Calculated properties

## vanadyl arsenate (Pna21, no. 33)
r2SCAN meta-GGA results
mh* along c: 8.7 m0
effective hole mass parallel to a: 12 m0
m*h,b: 13 m0

## Au2PdZn (P4/mmm, no. 123)
DFT-LDA results
remark: without LO-TO splitting
highest optical phonon frequency at Γ: 198 cm⁻¹

## CrB-type calcium monosilicide (Cmcm, no. 63)
HSE06 hybrid DFT results
remark: without LO-TO splitting
highest optical phonon frequency at Γ: 388 cm⁻¹
lab value: CaSi (Cmcm): highest zone-centre phonon 355.9 cm⁻¹ (film, micro-Raman at room temperature)

## VPtB (Cmcm, no. 63)
r2SCAN meta-GGA results
atomic volume: 11.2 Å3/atom